Simulation summary

Formula; Symmetry; Case; Method; Result; expt.
Hg2CoPd3Se6; P-3m1; -; PBEsol+DMFT at 600 K with a fixed double counting; magnetic ions' share of the states at the poorer edge of the gap by DMFT, taken as 0 if there is no gap or a wide band sets it 0.0 %; -
D03 LaMg3; -; (311) surface plane; r²SCAN+rVV10; work function 3.2 eV; -
intermetallic LiGaAl; I4mm, tetragonal; -; r²SCAN, from the optical spectrum; plasma energy of the free electrons 7.63 eV; -
WCoB; Pnma; compare: mixture; PBEsol; "volume in PBEsol 10.01 Å³ per atom; formation energy in PBEsol -0.506 eV per atom"; volume 10.20 Å³/atom (diffraction)
ordered In0.5Ga0.5N; P3m1, trigonal; biaxial ε∥ = -1%, (0001) plane; GFN1-xTB (tight binding); "energy relative to the unstrained cell 1.445 meV/atom; mean in-plane stress, positive in tension -1.623 GPa"; -
intermetallic PaRhPb; F-43m, cubic; -; PET-MAD, quasi-harmonic to first order, on a structure that the potential relaxed and DFT didn't; "mean linear thermal expansion at 300 K by a learned potential 10.4 10⁻⁶/K; mean linear thermal expansion from 300 to 1000 K by a learned potential 10.5 10⁻⁶/K; mean Grüneisen parameter at 300 K by a learned potential 2.15; thermal pressure coefficient at 300 K by a learned potential 3.59 MPa/K; thermal expansion along a at 300 K by a learned potential 10.4 10⁻⁶/K; thermal expansion along b at 300 K by a learned potential 10.4 10⁻⁶/K"; -
MoP3 (molybdenum phosphide); Pnma, orthorhombic; -; r²SCAN, quasi-harmonic to first order; "mean linear thermal expansion at 300 K by r2SCAN 6.1 10⁻⁶/K; mean linear thermal expansion from 300 to 1000 K by r2SCAN 7.1 10⁻⁶/K; mean Grüneisen parameter at 300 K by r2SCAN 1.21; thermal pressure coefficient at 300 K by r2SCAN 2.63 MPa/K"; -
AlB2-type niobium diboride; -; biaxial ε∥ = +2%, (11-20) plane; PBEsol; "lowest optical phonon at the zone centre (negative if imaginary) 386.7 cm⁻¹; electron-phonon coupling constant λ 0.753; electrons' mean free path at 300 K 6.407 nm"; unstrained NbB2 (P6/mmm): electron–phonon coupling constant 0.36 (polycrystal, by McMillan's formula, McMillan formula from calorimetric Tc and Debye temperature)
A15 Ta3Sb; -; -; PBEsol; volume 18 Å³/atom; volume 18.24 Å³/atom (diffraction)
antiperovskite Ho3InN; -; -; r2SCAN; volume 22 Å³/atom; volume 21.59 Å³/atom (diffraction)
Bi2OS2; P4/nmm, tetragonal; isolated sheet, 1 monolayer; r²SCAN+D3(BJ); cleavage energy 0.6 J/m2; -
anatase titanium dioxide; -; (001)-plane biaxial strain: +2%, cell clamped out of plane; PBE; mean electron mass 0.64 m_e; unstrained TiO2 (anatase, I41/amd): electron mass 1 m_e (single crystal)
K2HgTe2 (potassium mercury telluride); Ibam, orthorhombic; -; r²SCAN+rVV10; volume 38 Å³/atom; -
Na2Ag2O3 (sodium silver oxide); Pmma, orthorhombic; -; r2SCAN; net moment 0.0 μB/atom; -
beta-cadmium uranate; -; -; r²SCAN+rVV10; net moment 0.0 μB/atom; -
intermetallic CaPt; Pm-3m, cubic; -; r2SCAN; "density 9.39 g/cm³; energy above competing phases 50 meV/atom; cohesive energy 4.80 eV/atom; states at Fermi level 0.24 per eV per atom"; -
CoFeCrO4 (cobalt iron chromium oxide); Imma, orthorhombic; -; r2SCAN; "largest atomic moment 3.57 μB; magnetisation 0.16 T; lead of parallel spins over the best other order -282 meV per magnetic atom"; CoFeCrO4 (spinel, Fd-3m): saturation moment per atom 0.143 μB (4 K)
La2U2O9; P-3m1; -; r²SCAN+U; energy of formation -3.3 eV/atom; -
NpPt2Ge2; Fmmm; -; r2SCAN; "density 13.45 g/cm³; energy above competing phases 90 meV/atom; cohesive energy 5.47 eV/atom; states at Fermi level 0.39 per eV per atom"; -
ZrSiC2; P3m1, trigonal; uniaxial strain ∥ [11-20]: +2.4%; PW91; hole mass (harmonic mean over directions) 0.318 m_e; -
GeAsTe; P-3m1, trigonal; -; r²SCAN+D4; net moment 0.0 μB/atom; -
CaMg2Bi2; P-3m1; at 4 GPa; PBEsol; change in volume -8.399 %; -
Ca4LaN3 (calcium lanthanum nitride); R-3m, rhombohedral; -; r2SCAN; volume 23 Å³/atom; -
strontium gallate; P6_322, hexagonal; -; HSE06; calculated least direct gap 4.43 eV; -